First-principles data

[hybrid DFT (HSE06)] AuSeO3 (space group P-1, no. 2), Cl-for-O substitution, Wyckoff 2i, at 0.39 0.06 0.82 in direct coordinates: transition level above valence band (+1/0) = 1.31 eV, transition level below conduction band (+1/0) = 0.97 eV
[DFT (PBEsol)] NiAl7 (space group C2/m, no. 12): lowest optical phonon at the zone centre (negative if imaginary) = 72.94 cm⁻¹, electron-phonon coupling constant λ = 0.457, electrons' mean free path at 300 K = 9.424 nm
[r²SCAN+rVV10] YBiOSe2 (space group P4/nmm) (remark: without LO-TO splitting): top optical phonon = 490 cm⁻¹
[r²SCAN+rVV10] Sb2TeI (space group R-3m): net moment = 0.0 μB per atom
[r²SCAN+D4] cadmium diphosphide (CdP2) (space group P-3m1, no. 164): energy of formation = 0.1 eV per atom
[r²SCAN+rVV10] La2FeC (space group Immm): field gradient Vzz (La) = 13.2 ×10²¹ V/m², field gradient's asymmetry (La) = 1, quadrupole coupling size (La) = 65.6 MHz, highest NQR line (La) = 12.6 MHz, field gradient Vzz (Fe) = -12.0 ×10²¹ V/m², field gradient's asymmetry (Fe) = 0.05
[hybrid DFT (HSE06)] amorphous Si78Y22 oxide (remark: a learned potential made the glass): calculated gap with tail states = 5.801 eV
[DFT (r2SCAN)] MnPd4Cu2Te (space group R-3m, no. 166): energy of formation = -0.2 eV per atom
[DFT (r2SCAN)] Na3RuO5 (space group P3121): mean electron mass = 38.00 electron masses
[DFT (r2SCAN)] Au3Cu2 (space group R-3m, no. 166): density of states within about 0.2 eV of the Fermi level = 0.289 states/eV per atom, shear modulus (Hill average) = 22.52 GPa, Young's modulus (Hill average) = 64.34 GPa, elastic constant C11 = 199.0 GPa, elastic constant C12 = 144.7 GPa, elastic constant C13 = 123.4 GPa
[HSE06 + spin-orbit coupling] CuGaSeS (space group I2_12_12_1, no. 24), electrons as charge carriers: Seebeck coefficient at 600 K (doping 1e+18 per cm³) = -350 μV/K, Seebeck coefficient at 600 K (doping 1e+19 per cm³) = -168 μV/K, Seebeck coefficient at 600 K (doping 1e+20 per cm³) = -53 μV/K
[r²SCAN+rVV10] a-(TiO2)0.675(Nb2O5)0.212(Ta2O5)0.113 (remark: a learned potential made the glass): density = 4.867 g/cm³, Young's modulus = 103.218 GPa, mean coordination of the cations = 5.642, mean bond length = 1.949 Å, formation energy = -3.087 eV/atom
[DFT (r2SCAN)] Mg4TaPt5 (space group P4/mmm, no. 123): field gradient's asymmetry (Ta) = 0.00
[r²SCAN+rVV10] titanium diselenide (TiSe2) (space group R-3m, no. 166): mean Bader charge (Ti) = 1.71 e, mean Bader charge (Se) = -0.86 e
[DFT (PBEsol)] In2GaAlSb4 (space group Amm2, no. 38), +1% (001) biaxial strain: lowest optical phonon at the zone centre (negative if imaginary) = 33.49 cm⁻¹
[DFT (r2SCAN)] La6Sb3Se2S (space group C2/m, no. 12): mean distance from Se to its 6 nearest neighbours = 3.185 Å, mean distance from S to its 6 nearest neighbours = 3.117 Å
[DFT (r2SCAN)] MgPd5Ga (space group P4/mmm, no. 123): reflectance (450 nm) = 54 %, reflectance (550 nm) = 58 %, reflectance (633 nm) = 59 %, reflectance (650 nm) = 59 %
[DFT (r2SCAN)] La5PdSn2 (space group Pbam): states at the Fermi level per eV per atom of its element (La 5d) = 0.87, states at the Fermi level per eV per atom of its element (La 4f) = 0.071, states at the Fermi level per eV per atom of its element (Pd 4d) = 0.12, states at the Fermi level per eV per atom of its element (Sn 5s) = 0.006, states at the Fermi level per eV per atom of its element (Sn 5p) = 0.19
[DFT (r2SCAN)] V6Si5 (space group Ibam, no. 72): rms displacement along one axis at 0 K (V) = 0.039 Å, rms displacement along one axis at 0 K (Si) = 0.045 Å
[r²SCAN+rVV10 and r²SCAN] arsenic trioxide (As2O3) (space group P2_1, no. 4): mean longitudinal polar phonon = 65 meV
[DFT (r2SCAN)] Cs3SrHg2F9 (space group P-3m1, no. 164): mean Bader charge (Cs) = 0.92 e, mean Bader charge (Sr) = 1.69 e, mean Bader charge (Hg) = 1.31 e, mean Bader charge (F) = -0.79 e
[DFT (PBEsol)] InAlPSb (space group Pmc2_1, no. 26): longitudinal speed of sound in a polycrystal = 4.673 km/s, transverse speed of sound in a polycrystal = 2.535 km/s, elastic Debye temperature = 281.0 K
[DFT (r2SCAN)] SrCu2Ag (space group R3m): states at the Fermi level per eV per atom of its element (Sr 4d) = 0.48, states at the Fermi level per eV per atom of its element (Cu 3d) = 0.086, states at the Fermi level per eV per atom of its element (Ag 4d) = 0.039
[HSE06+D3] cyanogen (C2N2) (space group Pbca, no. 61), pressure: 4 GPa (remark: without LO-TO splitting): top optical phonon = 2516 cm⁻¹ [observed: C2N2 (Pbca) at ambient pressure: highest zone-centre phonon 2340 cm⁻¹ (20 K, Raman spectroscopy)]
[r²SCAN+rVV10] GeAsSe (space group Pnna, no. 52): energy above hull = 0.0 meV/atom, cohesive energy = 3.48 eV/atom, density = 4.88 g/cm³ [observed: density 5.03 g/cm³ (X-ray density, X-ray diffraction)]
[r²SCAN+U] Cu2Fe3Ti(PO4)6 (space group P1, no. 1): magnetisation = 0.33 T, spin polarisation at Fermi level = 46 %
[DFT (r2SCAN)] La2GaSn (space group P21/m): states at Fermi level with spin-orbit coupling = 0.44 per eV per atom
[DFT (r2SCAN)] Pt2O3F2 (space group P-1, no. 2): net spin moment (with spin-orbit coupling) = 0.00 μB per formula unit
[MACE-MPA-0 (machine-learned potential)] Fe3Rh2 (space group P4/mmm): bulk modulus = 199 GPa
[DFT (r2SCAN)] Y3Zn2Ga4 (space group C2/m, no. 12): energy of formation = -0.7 eV per atom
[DFT (r2SCAN)] Na2GeS3 (space group P2_1/c, no. 14): mean electron mass = 0.65 electron masses
[HSE06 + spin-orbit coupling] Cd3Te2Se (space group Cc), holes: highest power factor over relaxation time (300 K) = 6.0 ×10¹⁰ W/(m K² s), highest power factor over relaxation time (600 K) = 17 ×10¹⁰ W/(m K² s), highest power factor over relaxation time (900 K) = 30 ×10¹⁰ W/(m K² s)